Simulation summary

Formula	Space group	Method	Mean atomic volume [Å3/atom]	measured
HfSiC2	P-4m2	vdW-DF2	13.9	-
fersmite (calcium metaniobate)	-	revPBE	13.4	volume 12.41 Å³/atom (diffraction)